Simulation summary

When K5Eu2Si4O13F (P21/m, No. 11) is calculated with r2SCAN, the fluorine electric field gradient (Vzz) is 2.65 ×10²¹ V/m² and the (Vxx − Vyy)/Vzz at the F site is 0.14.
We ran r2SCAN on Ba3Pt2 (P-3m1, No. 164) and found that its ħω_p is 3.04 eV, its rms Fermi velocity ⟨v_F²⟩^(1/2) is 4.52 ×10⁵ m/s, its ρ0λ product is 25.5 ×10⁻¹⁶ Ω m², its lowest plasma frequency ωp is 3.02 eV, its highest plasma frequency ωp in any direction is 3.06 eV and its resistivity × MFP along the best axis is 24.9 ×10⁻¹⁶ Ω m².
When C4H7I2NS2 (Cc) at ambient pressure is measured, the volume is 15.58 Å³/atom (293 K, diffraction). When C4H7I2NS2 (Cc, No. 9) (at 5 GPa) is calculated with HSE06+D3(BJ), the cell volume per atom is 11.7 Å3/atom.
When the (100) surface of Ta12O29 (C2/m) (ending in half a plane of O over Ta, O (out of TaO), half a plane of O, Ta (out of TaO), O, O, half a plane of O and Ta) is calculated with r2SCAN, the work function is 3.05 eV.
When the (010) surface plane of meyerhofferite (CaB3O3(OH)5·H2O) (H termination above O2H) is calculated with r²SCAN+rVV10, the occupied surface-state level above the bulk VBM is 0.17 eV, the E_CBM − ESS (lowest unoccupied surface state) is 0.11 eV and the azimuthally averaged tensile surface stress is 0.0 N/m.
When Sr3CoRhO6 (C2/c, No. 15) is calculated with r²SCAN+U (remark: without LO-TO splitting), the highest phonon wavenumber at q = 0 (without LO–TO splitting) is 625 cm-1.
When Ca2Pt6ZnB (R-3m, No. 166) is calculated with r2SCAN, the Zn quadrupolar coupling constant CQ (absolute value) is 27.3 MHz, the Zn NQR frequency ν_NQR (highest line) is 8.19 MHz, the boron electric field gradient (Vzz) is -0.50 ×10²¹ V/m², the (Vxx − Vyy)/Vzz at the B site is 0.00, the B quadrupolar coupling constant CQ (absolute value) is 0.486 MHz and the B NQR frequency ν_NQR (highest line) is 0.243 MHz.
We ran r2SCAN on the (101) surface plane of silver aluminium diselenide (P42/m, No. 84) (17.2 Å film) and found that its surface electron affinity (EA) is 3.29 eV.
When CsRbGa2I8 (R-3, No. 148) is calculated with r²SCAN+rVV10, the per-atom electron population of the occupied Cs(5p) states is 6.0, the occupied Cs 5p band center relative to the valence band maximum is -7.17 eV, the per-atom electron population of the occupied Rb(4p) states is 6.0, the occupied Rb 4p band center relative to the valence band maximum is -9.92 eV, the per-atom electron population of the occupied Ga(4s) states is 1.1 and the occupied Ga 4s band center relative to the valence band maximum is -6.60 eV.
When Ag2VI3O11 (Pbca, No. 61) (on the r2SCAN+rVV10 structure) is calculated with B3LYP, the calculated E_gap is 2.36 eV.
When LaNbRu (P4/nmm, No. 129) is calculated with r2SCAN, the per-atom electron population of the occupied Ru(4d) states is 7.3 and the occupied Ru 4d band centre relative to EF is -2.55 eV.
When the (11-20) surface of V4N2PAs (P-6m2) (6.0 Å film) is calculated with HSEsol, the work function is 4.69 eV.
We ran r2SCAN on NbW4CrN6 (P-6m2, No. 187) (spins ferromagnetic) and found that its E_form is -0.44 eV per atom.
When electrons in MgZn3Te4 (I-42m) is calculated with HSE06 with spin–orbit coupling, the (S²σ/τ)_max at T = 300 K is 4.0 ×10¹⁰ W/(m K² s), the (S²σ/τ)_max at T = 600 K is 17 ×10¹⁰ W/(m K² s) and the (S²σ/τ)_max at T = 900 K is 39 ×10¹⁰ W/(m K² s).
We ran HISS on α′-Ag3In (Pm-3m, No. 221) (-1% uniaxial strain along [111]) and found that its calculated E_gap is 0.00 eV.
When the dilute limit of V doping in Pd7Se2 (P21/c, No. 14) is calculated with r2SCAN (remark: it replaces Se), the heat of solution ΔH_sol at the solubility limit is 0.79 eV and the solute misfit volume is -1.8 Å³ per solute atom.
We ran HSE06 with spin–orbit coupling on hole transport in maricite-type AgMgVO4 and found that its thermoelectric power (TEP) at 900 K with doping of 1e+18 per cubic centimetre is 854 uV/K, its thermoelectric power (TEP) at 900 K with doping of 1e+19 per cubic centimetre is 656 uV/K, its thermoelectric power (TEP) at 900 K with doping of 1e+20 per cubic centimetre is 457 uV/K and its thermoelectric power (TEP) at 900 K with doping of 1e+21 per cubic centimetre is 259 uV/K.
We ran optB86b-vdW on Cu2ZnGeSe2Te2 (Fmm2, No. 42) and found that its electronic density of states near the Fermi level (within about 0.2 eV) is 0.116 states/eV per atom.
When BaSnO3/SrZrO3 on BiInO3(001) is calculated with a dielectric-dependent hybrid with spin–orbit coupling, the ΔEv (BaSnO3 relative to SrZrO3) is -0.047 eV, the calculated band gap Eg of BaSnO3 is 3.210 eV and the calculated band gap Eg of SrZrO3 is 5.918 eV.
When holes in Sr2ZnGe2OS6 (P-421m) is calculated with HSE06 with spin–orbit coupling, the (S²σ/τ)_max at T = 300 K is 16 ×10¹⁰ W/(m K² s), the (S²σ/τ)_max at T = 600 K is 20 ×10¹⁰ W/(m K² s) and the (S²σ/τ)_max at T = 900 K is 20 ×10¹⁰ W/(m K² s).
When CoRh2Ir (Cm) is calculated with r2SCAN, the Co–Ir nearest-neighbor distance is 2.63 Å, the Co–Rh nearest-neighbor distance is 2.63 Å and the Rh–Ir nearest-neighbor distance is 2.64 Å.
We ran r²SCAN+rVV10+SOC on PbH2S2 (P-3m1, No. 164) and found that its cell volume per atom is 20.7 Å3/atom.
We ran r2SCAN on CaAu6In2 (C2/m) and found that its Bader partial charge averaged over Ca sites is 1.40 e, its Bader partial charge averaged over Au sites is -0.49 e and its Bader partial charge averaged over In sites is 0.77 e.
When BiGeTe3 (P-31m, No. 162) is calculated with r²SCAN with spin–orbit coupling (remark: The undoped crystal's own electrons and holes change the coefficient by 10 μV/K or more up to 10¹⁸ per cm³ at 300 K, up to 10¹⁹ at 600 K and up to 10²⁰ at 900 K, and the second set's often at heavier doping and lower temperature too. Those values, of which some even have their sign reversed, hang on the gap, and on giving electrons and holes the same relaxation time. r2SCAN usually makes a gap too narrow. HSE06 gives these bands a gap of 0.08 eV), the Seebeck coefficient S (undoped, DOS scattering, 300 K) is -57 uV/K, the Seebeck coefficient S (undoped, DOS scattering, 600 K) is -51 uV/K and the Seebeck coefficient S (undoped, DOS scattering, 900 K) is -46 uV/K.